As2GaIn2P (I-4m2); SevenNet-0 (machine-learned potential); lowest optical-branch frequency at the BZ center (negative for an imaginary mode): 63.15 cm^-1
AlCu2Mo (F-43m); MACE-MPA-0 (machine-learned potential); lowest optical-branch frequency at the BZ center (negative for an imaginary mode): 146.4 cm^-1
cubic lithium sulfide, [110], [001] shear strain component = +3%; PBE; lowest optical-branch frequency at the BZ center (negative for an imaginary mode): 304.3 cm^-1
Hg5SeTe4 (I4/mmm); PET-OMAD-S (machine-learned potential); lowest optical-branch frequency at the BZ center (negative for an imaginary mode): 11.30 cm^-1
fluorite-type platinum dialuminide (Fm-3m), under an applied pressure of 1.5 GPa; PET-OMat-S (machine-learned potential); lowest optical-branch frequency at the BZ center (negative for an imaginary mode): 220.9 cm^-1
2H-CuScO2 (P63/mmc); PET-OMAD-S (machine-learned potential); lowest optical-branch frequency at the BZ center (negative for an imaginary mode): 32.02 cm^-1
hcp Cd (P63/mmc), +4.5% shear strain between [0001] and [11-20]; r2SCAN; lowest optical-branch frequency at the BZ center (negative for an imaginary mode): 34.43 cm^-1
GaB2As2Sb (I-4m2); LDA; lowest optical-branch frequency at the BZ center (negative for an imaginary mode): 86.54 cm^-1
C2NTi2V (I4mm); PET-OMat-S (machine-learned potential); lowest optical-branch frequency at the BZ center (negative for an imaginary mode): 227.0 cm^-1
CHfNTi (P4/mmm); PBEsol; lowest optical-branch frequency at the BZ center (negative for an imaginary mode): 226.8 cm^-1; 300 K lattice-scattering resistivity in the basal plane: 14.64 uOhm cm; c-axis electron-phonon resistivity at 300 K: 14.73 uOhm cm; λe-ph: 0.482; conduction-electron mean free path at 300 K: 7.420 nm
white tin (tin); PBEsol; lowest optical-branch frequency at the BZ center (negative for an imaginary mode): 44.74 cm^-1
L10 CuNi; PET-OMat-S (machine-learned potential); lowest optical-branch frequency at the BZ center (negative for an imaginary mode): 198.4 cm^-1
CuNZn (F-43m); MACE-MPA-0 (machine-learned potential); lowest optical-branch frequency at the BZ center (negative for an imaginary mode): -110.8 cm^-1
AgAl2Cu (P4/mmm); EAM (force field) (remark: doubtful: it relaxed to a cell whose proportions differ from the given one's by over 8%); lowest optical-branch frequency at the BZ center (negative for an imaginary mode): 119.2 cm^-1
AlCuIr (F-43m); LDA; lowest optical-branch frequency at the BZ center (negative for an imaginary mode): 187.6 cm^-1
TiTaCu2 (Fm-3m); PET-MAD-S 1.6 (machine-learned potential); lowest optical-branch frequency at the BZ center (negative for an imaginary mode): 81.90 cm^-1
CHfN2Ta2 (P3m1); PET-MAD-S 1.6 (machine-learned potential); lowest optical-branch frequency at the BZ center (negative for an imaginary mode): 94.11 cm^-1
rock-salt LaS (Fm-3m), -0.8% biaxial strain in the (001) plane; PET-OMat-S (machine-learned potential); lowest optical-branch frequency at the BZ center (negative for an imaginary mode): 247.9 cm^-1
Ga2NP (Pmc21); PBEsol; lowest optical-branch frequency at the BZ center (negative for an imaginary mode): 91.52 cm^-1; directionally averaged lattice thermal conductivity κL at 300 K: 55.29 W/(m K); average lattice thermal conductivity of the isotopically pure crystal at 300 K: 57.06 W/(m K)
HfSiW (I4mm); PBEsol; lowest optical-branch frequency at the BZ center (negative for an imaginary mode): 135.3 cm^-1
RhPtRuAl3 (P4mm); PBEsol; lowest optical-branch frequency at the BZ center (negative for an imaginary mode): 92.51 cm^-1; 300 K lattice-scattering resistivity in the basal plane: 9.974 uOhm cm; c-axis electron-phonon resistivity at 300 K: 7.497 uOhm cm; λe-ph: 0.227; conduction-electron mean free path at 300 K: 37.66 nm
CHfMoP (P3m1); PBEsol; lowest optical-branch frequency at the BZ center (negative for an imaginary mode): 131.1 cm^-1; 300 K lattice-scattering resistivity in the basal plane: 36.64 uOhm cm; c-axis electron-phonon resistivity at 300 K: 282.0 uOhm cm; λe-ph: 0.452; conduction-electron mean free path at 300 K: 3.555 nm
L11 PtCu (R-3m), +4.5% uniaxial strain along [0001], other dimensions held; SevenNet-0 (machine-learned potential); lowest optical-branch frequency at the BZ center (negative for an imaginary mode): 77.90 cm^-1
IrO2 (P42/mnm); PBEsol; lowest optical-branch frequency at the BZ center (negative for an imaginary mode): 177.3 cm^-1; 300 K lattice-scattering resistivity in the basal plane: 6.947 uOhm cm; c-axis electron-phonon resistivity at 300 K: 11.32 uOhm cm; λe-ph: 0.156; conduction-electron mean free path at 300 K: 16.30 nm [expt.: resistivity 28 μΩ cm (rutile, single crystal, in the basal plane, 300 K, resistivity), resistivity 49 μΩ cm (rutile, single crystal, along c, 300 K, resistivity)]